crystal & symmetry & case & method & remark & result & experimental value \\
\hline
Pd4Be3Al & Im-3m & - & r2SCAN & - & D_calc 8.27 g/cm3; E_coh per atom 4.53 eV/atom; Fermi-level density of states 0.376 per eV per atom & - \\
BaAlGeH & P3m1 & -0.8% uniaxial strain along [0001] & PBEsol on HSE06 bands + spin-orbit coupling & - & μn (directional avg., T = 300 K) 136.5 cm²/(V s); μe along the stress axis at 300 K 48.93 cm²/(V s); μn (⊥ stress, avg., 300 K) 180.2 cm²/(V s); 300 K hole mobility μp, avg. over crystal directions 167.6 cm²/(V s); hole mobility parallel to the applied stress at 300 K 86.37 cm²/(V s); mean hole mobility transverse to the applied stress at 300 K 208.3 cm²/(V s) & - \\
Li2ZnAl & F-43m & - & r2SCAN+rVV10 & - & total magnetic moment per atom 0.00 μB/atom & - \\
zavaritskite (BiOF) & - & - & r2SCAN+rVV10 & - & V/N 14.3 Å3/atom & volume = 14.66 Å³/atom (diffraction) \\
RuTi & Pm-3m & on the lattice of RuAl & PBEsol & - & dimensionless electron–phonon coupling λel-ph 0.140; electron MFP at 300 K 37.17 nm & - \\
Li(H2Se)(SeH) & C2/m & - & r2SCAN+rVV10 & - & electron density-of-states effective mass 0.45 m_0; lightest principal electron mass 0.34 m_0; heaviest principal electron mass 0.62 m_0; energy separation to the next conduction band at the CBM 0.52 eV; density of states effective mass of holes mdh 5.67 m_0; hole effective mass in the lightest direction 0.85 m_0 & - \\
half-Heusler HfPtGe & F-43m & +2.4% uniaxial strain along [001] & GW (G0W0@PBEsol) & - & calculated Eg (direct) 1.517 eV & - \\
LiPt2In4 & P4/mmm & - & phonons alone in PBEsol, at 300 K & - & electron mean free path at 300 K 14.7 nm & - \\
antifluorite Li2Te & Fm-3m & - & PBEsol & - & lowest q = 0 optical phonon frequency ν_opt (minus sign if imaginary) 260.8 cm⁻¹; average κL at 300 K 8.532 W/mK; average κL at 300 K (isotopically pure) 9.248 W/mK & - \\
K2VF7 & Cmme & - & r2SCAN & - & high-frequency dielectric constant ε∞ (r2SCAN) 2.27 & - \\
MgHgO2 & P6_3/mmc & - & HSE06 & - & calculated band-gap energy 3.28 eV & - \\
MnPdCuSn & R-3m & - & r2SCAN & - & D_calc 9.09 g/cm3; E_coh per atom 3.89 eV/atom; Fermi-level density of states 0.34 per eV per atom & - \\
RuMoCSi & P3m1 & - & MACE-MPA-0 (machine-learned potential) & - & C44 66.80 GPa; Hill-averaged Poisson ratio 0.326; polycrystalline P-wave velocity 6.294 km s⁻¹; transverse wave speed cT in a polycrystalline solid 3.199 km s⁻¹; Debye temperature (elastic) 467.3 K & - \\
HfTiB2 & P4/mmm & - & PBEsol & - & electrical resistivity at 300 K 10.4 μΩ-cm & - \\
Hf4N3 & R-3m & - & r2SCAN & - & formation energy from the elements -1.69 eV/atom & - \\
Cs2Ga2As2O7 & P-3m1 & gap: G0W0 & the Bethe-Salpeter equation (on r2SCAN's bands, from G0W0's gap) & - & calculated energy of the lowest optically active exciton (with Eg from G0W0) 5.48 eV & - \\
Th4VS5 & R-3m & - & r2SCAN & - & largest atom-resolved magnetic moment 2.23 Bohr magnetons; saturation magnetization 0.11 T; unsigned degree of spin polarisation at EF 24 %; energy advantage of parallel spin alignment over the best alternative arrangement 10 meV per magnetic atom & - \\
TlAgTe & Pnma & - & HSE06 & - & calculated Eg (direct) 1.22 eV; calculated electronic band gap Eg with SOC included 0.81 eV & - \\
WRe2Ni2Os & P21/m & - & r2SCAN & - & D_calc 17.91 g/cm3; E_coh per atom 6.78 eV/atom; Fermi-level density of states 0.596 per eV per atom & - \\
CsY(SeO3)2 & Pa-3 & - & r2SCAN & - & D_calc 4.55 g/cm3; energy above the convex hull of competing phases -30 meV/atom; E_coh per atom 4.62 eV/atom & - \\
PdNi3Ge2Si2 & Pm & +0.8% biaxial strain in the (100) plane & PBEsol & doubtful & E_strain 1.282 meV/atom & - \\
CsICl4 & I4/mcm & - & HSE06 & - & calculated band-gap energy 3.41 eV & - \\
Cu2ScInO4 & R-3m & temperature: 300 & self-consistent phonons (a learned potential corrected by r2SCAN, on DFT's structure as the potential relaxed it when warm) & - & lowest static mode wavenumber in the superlattice at 300 K from SCPH using an r2SCAN-corrected machine-learned force field 25 cm⁻¹; lowest static phonon frequency among unit-cell-doubling modes at 300 K from SCPH using an r²SCAN-corrected interatomic potential 25 cm⁻¹; static frequency of the lowest-lying zone-centre optic mode at 300 K by SCPH with an interatomic potential corrected to the r2SCAN level 44 cm⁻¹; SCPH static frequency of the lowest Γ-point optical mode (if polar) at 300 K with an r2SCAN-corrected MLIP 44 cm⁻¹; degree of anharmonicity at 300 K (SCPH, machine-learned potential corrected to r2SCAN) 0.23; volume at 300 K from SCPH with an r2SCAN-corrected machine-learned potential 13.29 Å3/atom & - \\
NaN2 & P4/mmm & - & r2SCAN & - & energy above the convex hull of competing phases -27 meV/atom; Fermi-level density of states 0.46 per eV per atom & - \\